Calculated properties

[r2SCAN+rVV10] OsOF₄ in P2₁2₁2₁: mh* (∥ c) = 9.4 m_e, m*h,b = 12 m_e, effective hole mass parallel to a = 20 m_e
[r2SCAN+rVV10] RbKZn2Sb2 in P-3m1: average volume of rubidium atoms by Bader partitioning = 30.1 Å^3, average volume of potassium atoms by Bader partitioning = 22.6 Å^3, average volume of zinc atoms by Bader partitioning = 23.0 Å^3, average volume of antimony atoms by Bader partitioning = 45.6 Å^3
[DFT-r2SCAN] Ru₄Mn₃V in Pmmm: ΔEf = -0.21 eV/atom
[DFT-r2SCAN] VNp₂Na₃N₆ in C2/m: average volume of sodium atoms by Bader partitioning = 8.5 Å^3, average volume of neptunium atoms by Bader partitioning = 15.2 Å^3, average volume of vanadium atoms by Bader partitioning = 8.7 Å^3, average volume of nitrogen atoms by Bader partitioning = 15.5 Å^3
[r2SCAN+rVV10] C9H16N2O3 in P-1: hole effective mass at 27° from the normal to the bc plane = 13 m_e, hole effective mass mh* at 18° from [010] = 22 m_e, hole effective mass mh* at 10° from the (001) normal = 43 m_e
[DFT-r2SCAN] SnAgLa in P6₃/mmc: mean imaginary part of the interband dielectric function from 800 to 2500 nm = 24
[DFT-r2SCAN] Ru₇Mo in P6̄m2, dilute Si solute (remark: it replaces Ru; with a chemical potential of -0.02 eV for the replaced atom): solution energy relative to the elemental solute = -0.61 eV
[DFT-r2SCAN] InCu₄Yb in F4̄3m: Fermi-level density of states = 0.65 per eV per atom
[r2SCAN+rVV10] Ba₄Se₂IBr in P2/m: optical absorption per unit volume of a small spherical particle in water between 400 and 700 nm = 5.6 μm²/μm³, optical absorption per unit volume of a small spherical particle in water between 700 and 1350 nm = 42 μm²/μm³
[DFT-r2SCAN] L12 TiCo3 in Pm-3m (remark: doubtful): unit-cell edge length a = 3.586 Å, mass per unit volume = 8.090 g/cm³, average distance from each atom to its closest neighbor = 2.536 Å, average distance between Co and its 12 nearest neighbours = 2.536 Å [expt.: a = 3.571 Å (diffraction)]
[DFT-PBEsol] Pd₅VSi in P4/mmm: net spin moment = 0.19 μB per atom
[DFT-r2SCAN] PdRhSrSb₂ in P4/nmm: 5p-projected electron count per Sb site in the occupied bands = 3.6, centre of gravity of the occupied Sb 5p states with respect to the Fermi energy = -3.41 eV
[DFT-PBEsol] SnLu₄Ge₃O₁₄ in R3̄m: atomic volume = 11.2 A^3/atom
[DFT-r2SCAN] ZnPt₄Pd₅ in Pmmm: atomic volume = 14.9 A^3/atom
[G0W0 from r2SCAN (with r2SCAN's spin-orbit coupling added)] NbInBr₆ in P312: computed spin-orbit-corrected G0W0 minimum direct gap = 0.74 eV, computed energy difference between the lowest direct and fundamental quasiparticle gaps (G₀W₀ including spin–orbit coupling) = 0.02 eV
[r2SCAN+rVV10 with HSE06 band edges] film of Y₃Ge₄(001) on MgGeN₂(010) (remark: this method failed a lab check: a barrier's change between two metals on one substrate): Ec − EF at the interface = 1.55 eV, EF − Ev at the interface = 2.61 eV